r2SCAN+U gives barium vanadium oxide (Ba₂V₃O₉) (P2₁) (300 K) a cutoff frequency for 50% of the phonon heat transport in 100 nm grains of 57 cm^-1 and a cutoff frequency for 90% of the phonon heat transport in 100 nm grains of 403 cm^-1.

r2SCAN gives a (103) slab of thulium cobalt germanide (TmCo₂Ge₂) (I4/mmm) an E_vac − E_F of 4.35 eV.

r2SCAN predicts that Co5NiPt2 (Pbam) has a ρλ figure of merit along the worst transport axis of 9.94 ×10⁻¹⁶ Ω m² and a current spin polarisation P of 64 %.

TASK predicts that Ti₂Sn₂CaSr₂BaO₁₂ (R3m) has a calculated electronic band gap of 3.45 eV.

r2SCAN gives LaOF (Pnma) an average La Bader charge of 2.21 e, an average O Bader charge of -1.38 e and an average F Bader charge of -0.83 e.

r2SCAN predicts that Y2Ru3 (Cmce) has an absorptive part of the interband relative permittivity at 0.5 eV of 90, an absorptive part of the interband relative permittivity at 0.75 eV of 52, an absorptive part of the interband relative permittivity at 1 eV of 42, an absorptive part of the interband relative permittivity at 1.25 eV of 33, an absorptive part of the interband relative permittivity at 1.5 eV of 28 and an absorptive part of the interband relative permittivity at 2 eV of 24.

r2SCAN+rVV10 predicts that potassium indium tin chloride (KInSnCl₆) (P312) has an unsigned quadrupole coupling constant (QCC) of In of 1.37 MHz, a highest In NQR frequency of 0.228 MHz, a tin electric field gradient (V_zz) of 2.68 ×10²¹ V/m², a Sn quadrupolar asymmetry parameter η_Q of 0.00, a chlorine electric field gradient (V_zz) of 9.76 ×10²¹ V/m² and a Cl quadrupolar asymmetry parameter η_Q of 0.85.

Measurements on Fe2Sr3O4Cl2 (I4/mmm) find a Néel temperature of 378 K. r2SCAN predicts that Fe₂Sr₃O₄Cl₂ (I4/mmm) has a Néel temperature of 377 K, a mean-field ordering temperature of 691 K, a Θ_CW of -582 K, a width of the magnon spectrum of 93 meV and a highest magnon speed of 35 km s⁻¹.

optB88-vdW predicts that SnGeSe2 (Fd-3m) (remark: doubtful: it includes the strain energy of another functional's geometry) has an E − E(R3̄m ordering) of 0.044 meV atom⁻¹.

r2SCAN gives Co₂Yb₂SiC (Immm) a magnetic moment per atom of 0.00 μB/atom.

r2SCAN+rVV10 shifted to the HSE06 gap gives Ge3As2P (C2/m) a calculated offset of the absorption onset above the band gap of 0.33 eV, a photon energy at which the direct absorption coefficient reaches 10 μm⁻¹ of 2.17 eV, an optical absorption coefficient for vertical transitions at a wavelength of 589 nm of 9.2 per μm and an ideal PCE at 0.5 μm absorber thickness (direct transitions only) of 25.6 %.

r2SCAN gives Li14P2N6O3 (P-3) (-1.2% biaxial strain in the (0001) plane) (remark: doubtful) a hole conductivity effective mass (directional harmonic mean) of 2.317 mₑ.

r2SCAN+rVV10 with HSE06 band edges predicts that monoclinic As₂Te₃(001)/orthorhombic SrNb₆O₁₆(010) has a valence band discontinuity ΔE_v (positive if higher in As₂Te₃) of 2.74 eV and a conduction band discontinuity ΔE_c (positive if higher in As₂Te₃) of 0.26 eV.

rev-vdW-DF2 gives SnPbS2 (Pm) an atomic volume of 25.4 Å³/atom.

r2SCAN gives ZnLi₂GeS₄ (Pc) (remark: without LO-TO splitting) a highest Γ-point phonon frequency of 409 cm^-1.

r2SCAN predicts that Ba₂H₃Cl (P3̄m1) has a m*_DOS (electrons) of 1.4 mₑ, a conduction-band effective DOS at 300 K of 4.1e+19 cm⁻³, an energy separation between the two lowest conduction bands of 1.07 eV, a m_h of 0.49 mₑ, a density of states effective mass of holes of 1.1 mₑ and a N_v at 300 K of 2.7e+19 cm⁻³.

r2SCAN predicts that the Pd-Au-Sn compound PdAuSn₆ (R3̄) has a DOS within ~0.2 eV of E_F of 0.406 states/eV per atom.

r2SCAN+rVV10 predicts that strontium tin selenide (Sr₃SnSe₄) (Pmm2) (300 K) has a phonon frequency below which 50% of the heat is carried of 74 cm^-1 and a phonon frequency below which 90% of the heat is carried of 134 cm^-1.

r2SCAN gives the Ca-Ir-Ga compound Ca₃Ir₄Ga₄ (I4̄3m) (remark: metallic, and in good metals electrons carry most of the heat) a bulk modulus divided by modulus of rigidity of 2.72, a longitudinal sound velocity v_L of 4.49 km s⁻¹, a shear wave velocity of 2.23 km s⁻¹, a mean acoustic wave velocity of 2.50 km s⁻¹, a Debye temperature θ_D of 274 K and a lower limit of lattice thermal conductivity of 0.67 W/(m·K).

r2SCAN gives the Sr-Ni-Pd-Al compound Sr₂NiPdAl₄ (Amm2) a N_4d(E_F) of Sr in states/(eV·Sr atom) of 0.45, a N_3d(E_F) of Ni in states/(eV·Ni atom) of 0.35, a N_4d(E_F) of Pd in states/(eV·Pd atom) of 0.14 and a N_3p(E_F) of Al in states/(eV·Al atom) of 0.40.

BEEF-vdW gives EuB6 (Pm-3m) a local spin moment on Eu of 6.74 μB.

In experiments on GeS2 (amorphous), the shear modulus is 8.9 GPa and the Young's modulus is 20 GPa. r2SCAN predicts that GeS2 (Fd-3m) has a shear modulus of 39 GPa and an elastic modulus of 97 GPa.

r2SCAN gives Mg₅S₄Te (I4̄m2) ((001) biaxial strain, ε = +0.75%) a lowest optical-branch frequency at the BZ center (negative for an imaginary mode) of 55.38 cm^-1.

r2SCAN with HSE06 band edges predicts that an O vacancy defect in HfGe₂O₆ (C2/c) (8f (0.13, 0.49, 0.95), growth conditions giving the lowest defect formation energy) has a ΔE_f(q = +2) with the Fermi energy at the VBM of -5.28 eV, a ΔE_f(q = 0) with the Fermi energy at the VBM of 0.47 eV, a ΔE_f(q = -1) with the Fermi energy at the VBM of 5.39 eV and a ΔE_f(q = -2) with the Fermi energy at the VBM of 10.40 eV.